{"compound": "BaLa2Ti3O10", "space_group": "Cmcm", "system": "free holes", "method": "r2SCAN + spin-orbit coupling", "Seebeck coefficient at 600 K and a carrier concentration of 1e+18 cm⁻³ [μV/K]": 791, "Seebeck coefficient at 600 K and a carrier concentration of 1e+19 cm⁻³ [μV/K]": 593, "Seebeck coefficient at 600 K and a carrier concentration of 1e+20 cm⁻³ [μV/K]": 395, "Seebeck coefficient at 600 K and a carrier concentration of 1e+21 cm⁻³ [μV/K]": 202}
{"compound": "ytterbium diiodide", "space_group": "P-3m1", "method": "r2SCAN + spin-orbit coupling", "remark": "The undoped crystal's own electrons and holes change the coefficient by 10 μV/K or more up to 10¹⁹ per cm³ at 300 K, up to 10²¹ at 600 K and up to 10²¹ at 900 K, and the second set's often at heavier doping and lower temperature too. Those values, of which some even have their sign reversed, hang on the gap, and on giving electrons and holes the same relaxation time. r2SCAN usually makes a gap too narrow. HSE06 gives these bands a gap of 2.43 eV; The holes are so heavy that they may hop rather than move in bands, which the calculation assumes", "intrinsic a-axis conductivity per unit relaxation time (σa/τ) at room temperature [×10¹⁸ per Ω m s]": 0.031, "intrinsic a-axis conductivity per unit relaxation time (σa/τ) at T = 600 K [×10¹⁸ per Ω m s]": 3.1, "intrinsic a-axis conductivity per unit relaxation time (σa/τ) at T = 900 K [×10¹⁸ per Ω m s]": 15, "ratio of c-axis electrical conductivity to relaxation time at room temperature without doping [×10¹⁸ per Ω m s]": 0.0052, "ratio of c-axis electrical conductivity to relaxation time at 600 K without doping [×10¹⁸ per Ω m s]": 0.42, "ratio of c-axis electrical conductivity to relaxation time at 900 K without doping [×10¹⁸ per Ω m s]": 1.5}
{"compound": "L12-ordered CuAu3(110)/orthorhombic Sr3GeO(100) interface", "method": "r2SCAN+rVV10 with HSE06 band edges", "remark": "this method failed a lab check: a barrier's change between two metals on one substrate", "n-type Schottky barrier height [eV]": 0.708, "p-type Schottky barrier height [eV]": -0.0505}
{"compound": "WTe7O24", "space_group": "R-3", "method": "r²SCAN", "elastic modulus [GPa]": 253}
{"compound": "Cm2H4Se", "space_group": "R-3m", "method": "HSE06", "calculated smallest direct band-gap energy Eg,dir [eV]": 2.24, "calculated E_gap with SO coupling [eV]": 1.94}
{"compound": "Hf4RuRh3", "space_group": "Amm2", "method": "r²SCAN", "atomic volume [Å3/atom]": 17.4}
{"compound": "CsGaSe3", "space_group": "P2_1/c", "system": "fluorine on the selenium site, Wyckoff 4e, fractional coordinates (0.5, 0.67, 0.69), defect formation energy minimized over allowed chemical potentials", "method": "r2SCAN+rVV10 with HSE06 band edges", "remark": "further charges may be stable", "formation energy ΔEf with the Fermi level at the center of the bandgap [eV]": 1.29}
{"compound": "Ag6F5", "space_group": "C2/m", "method": "r²SCAN", "remark": "metallic, and in good metals electrons carry most of the heat", "ratio of bulk to shear moduli (K/G)": 5.07, "longitudinal sound velocity vL [km/s]": 3.56, "transverse speed of sound [km/s]": 1.40, "average sound speed v_avg [km/s]": 1.59, "θD [K]": 195, "minimum lattice contribution to the thermal conductivity [W m⁻¹ K⁻¹]": 0.60}
{"compound": "HfTi2O", "space_group": "Cmmm", "method": "r²SCAN", "TCR at room temperature [% per K]": 0.40, "ρ(77 K) [μΩ·cm]": 2.4, "electrical resistivity ρ at room temperature of a 8 nm wire oriented along the most favourable of the three axes [μΩ·cm]": 24, "electronic mean free path λ at room temperature weighted by contribution to the current [nm]": 7.0, "Drude momentum relaxation time at room temperature [fs]": 15, "electronic heat conductivity λe at room temperature by the Wiedemann–Franz–Lorenz law [W m⁻¹ K⁻¹]": 32}
{"compound": "Y4C3", "space_group": "I-43d", "method": "r²SCAN", "E_f [eV atom⁻¹]": -0.39}
{"compound": "LaSiBO5 stillwellite", "space_group": "P3_121", "method": "r²SCAN", "atomic volume [Å3/atom]": 11.5, "observed": "volume 11.43 Å³/atom (diffraction)"}
{"compound": "ordered Cd0.5Zn0.5Te", "space_group": "P3m1", "system": "n-type carriers", "method": "r2SCAN + spin-orbit coupling", "Seebeck coefficient at 600 K and a carrier concentration of 1e+18 cm⁻³ [μV/K]": -306, "Seebeck coefficient at 600 K and a carrier concentration of 1e+19 cm⁻³ [μV/K]": -134, "Seebeck coefficient at 600 K and a carrier concentration of 1e+20 cm⁻³ [μV/K]": -49}
{"compound": "TiNi6Sn", "space_group": "P4/mmm", "method": "r²SCAN", "spectral reflectance R(λ) at 450 nm [%]": 60, "spectral reflectance R(λ) at 550 nm [%]": 62, "spectral reflectance R(λ) at 633 nm [%]": 65, "spectral reflectance R(λ) at 650 nm [%]": 66}
{"compound": "2H-WSe2", "space_group": "P63/mmc", "system": "interstitial Li, in the growth that favours it most", "method": "r2SCAN+rVV10 with HSE06 band edges", "formation energy (charge +1, Fermi level at VBM) [eV]": 0.31, "formation energy (charge 0, Fermi level at VBM) [eV]": 1.75}
{"compound": "Ni12Al3Ge", "space_group": "P4/mmm", "method": "r2SCAN + spin-orbit coupling", "magnetocrystalline anisotropy constant [MJ/m³]": 0.0093, "magneto-crystalline anisotropy energy E_MCA [meV per magnetic atom]": 0.0009, "μ₀M_spin [T]": 0.21}
{"compound": "Ga2S3", "space_group": "I41md", "system": "at 300 K", "method": "r2SCAN+rVV10", "median mean free path of heat carriers [nm]": 85, "median phonon group velocity (heat-carrying modes) [km/s]": 2.4, "median phonon scattering time for heat-carrying modes [ps]": 35}